[measured] AgGaS2 (chalcopyrite, I-42d, 16 atoms per cell): unit cell volume = 341 Å³
[measured] YbBi2ClO4 (P4/mmm, Z = 1, diffraction): unit cell volume = 129.7 Å³
[measured] Tm4Si2S3O7 (I41/amd, 128 atoms per cell, diffraction): unit cell volume = 1799 Å³
[measured] Y2Cu9Al8 (Th2Zn17 type, R-3m, hexagonal axes, 57 atoms per cell): unit cell volume = 859.2 Å³
[measured] EuPd3 (Pm-3m, Z = 1): unit cell volume = 68.42 Å³
[measured] CoSi2 (fluorite, Fm-3m, 12 atoms per cell, 298 K): unit cell volume = 154 Å³
[measured] Al4C3 (R-3m, hexagonal axes, Z = 3, diffraction): unit cell volume = 239.7 Å³
[measured] CdH4C4N8 (P21/c, Z = 4, 293 K, diffraction): unit cell volume = 761.6 Å³
[measured] Pt2Sn3 (P63/mmc, 10 atoms per cell): unit cell volume = 210.6 Å³
[measured] ZnMoO4 (P-1, 36 atoms per cell, diffraction): unit cell volume = 513.8 Å³
[measured] BiBr3 (P21/c, Z = 4, diffraction): unit cell volume = 528.1 Å³
[measured] GdSb (rock salt, Fm-3m, 8 atoms per cell, quoted from earlier literature): unit cell volume = 239.5 Å³
[measured] Li6ZrBeF12 (I41/amd, 80 atoms per cell, diffraction): unit cell volume = 803.7 Å³
[measured] W (β, cubic, Pm-3n, 8 atoms per cell): unit cell volume = 128 Å³
[measured] C5H3Te (P-1, 36 atoms per cell, 298 K, diffraction): unit cell volume = 472 Å³
[measured] SmGa3Cu (I4mm, Z = 2, 293 K, diffraction): unit cell volume = 181.3 Å³